We ran mBJ on alpha-alane (AlH3) (+1.5% biaxial strain in the (0001) plane, other dimensions held) and found that its calculated smallest valence-to-conduction band gap at the same k-point is 4.142 eV. Experimentally, unstrained AlH3 (R-3c) has an optical gap of 3.72 eV (powder, UV-vis diffuse reflectance absorption edge).